Computed values

Ba$_4$AsTe$_2$I (I4/mmm, tetragonal), same cell size and shape as Ba$_4$SbTe$_2$I; evGW@r2SCAN; calculated band gap 2.04 eV
Li$_2$Cr$_2$O$_7$·2H$_2$O (Cc, monoclinic); HSE06; calculated band gap 4.30 eV
PtC2N2H8Cl2 (P-1); HSE06; calculated band gap 3.29 eV
In2ScTi5Ag4 (I4/mmm); PBEsol; calculated band gap 0.00 eV
Ti$_2$MgB$_6$ (P6/mmm, hexagonal); HSE03; calculated band gap 0.00 eV
Ag$_3$Na$_3$Sb$_2$ (R-3m, rhombohedral), uniaxial [0001] strain of +1%; r2SCAN; calculated band gap 0.60 eV
DyGdBr$_6$ (C2, monoclinic); r2SCAN+rVV10 (remark: 4f levels left out); calculated band gap 3.36 eV
HfCu$_3$Cs$_2$F$_{12}$ (R-3m, rhombohedral); HSE06; calculated band gap 4.72 eV
AgAl$_{0.267}$In$_{0.733}$O$_2$ (R-3m, rhombohedral), random alloy; HSE06; calculated band gap 1.88 eV
ordered Ba$_{0.25}$Sr$_{0.75}$O (Pm-3m, cubic), at 8 GPa; HSE06; calculated band gap 3.62 eV
UCu₂P₂ (P3̄m1, trigonal), +2.25% equibiaxial strain in (101̄0); AM05; calculated band gap 0.00 eV
ZrHf$_2$S$_4$Se$_2$ (P3m1, trigonal); HISS; calculated band gap 1.61 eV
BaTiSe3 (Cc); HSE06; calculated band gap 0.60 eV; vs expt.: BaTiSe3 (P31c): band gap 0.2 eV (lowest absorption edge in polarised infrared transmission)
ScCa$_2$SbO$_6$ (P2$_1$/c, monoclinic); DD-r2SCANH with spin-orbit coupling; calculated band gap 7.07 eV
NpLaSr$_2$P$_4$ (P2/m, monoclinic); HSE06; calculated band gap 0.00 eV
ZrP$_2$S$_7$ (Fddd, orthorhombic); r2SCAN+rVV10; calculated band gap 1.85 eV
Mg$_3$Gd$_2$Si$_3$O$_{12}$ (I4$_1$/acd, tetragonal); HSE06; calculated band gap 5.88 eV
Cs2AsOF5 (I4mm); HSE06; calculated band gap 5.42 eV
YAG (Y3Al5O12) (Ia-3d); DD-RSH-CAM with spin-orbit coupling; calculated band gap 8.09 eV; vs expt.: optical gap 6.9 eV (295 K, host exciton peak)
TiBrCl$_2$ (Amm2, orthorhombic); HSE06; calculated band gap 2.46 eV
NbMg$_2$O$_3$ (P-3m1, trigonal), same cell size and shape as Mg$_2$VO$_3$; LDA; calculated band gap 0.00 eV
CsRbHCl (R3m), +1.6% biaxial strain in the (0001) plane; LC-ωPBE; calculated band gap 9.39 eV
CoCuP (F-43m), on the lattice of CoCuAs; LDA; calculated band gap 0.00 eV
Sr2YO3 (P-3m1), P3m1 order with 17% unlike pairs; HISS+SOC; calculated band gap 0.00 eV